Computed values

Q: What does PBEsol give for Co2CuIn (space group P4/mmm) (remark: doubtful: it relaxed to a cell whose proportions differ from the given one's by over 8%; without LO-TO splitting)?
A: The top optical phonon is 258 cm⁻¹.

Q: What does rVV10 give for C20H16Cl4Cu4N4 (space group P-1, #2) (remark: without LO-TO splitting)?
A: The top optical phonon is 3125 cm⁻¹.

Task: estimate the PET-MAD-S 1.6+D3(BJ) (machine-learned potential) result for 3R-MoS2 (space group R3m) (+2% uniaxial strain along [1-100]) (remark: without LO-TO splitting).
Answer: top optical phonon 435 cm⁻¹
Experimentally, unstrained MoS2 (P63/mmc) has a highest zone-centre phonon of 470 cm⁻¹ (300 K, infrared reflectivity).

Q: What does r2SCAN+U give for CoFeF6 (space group P-1, #2) (remark: without LO-TO splitting)?
A: The top optical phonon is 624 cm⁻¹.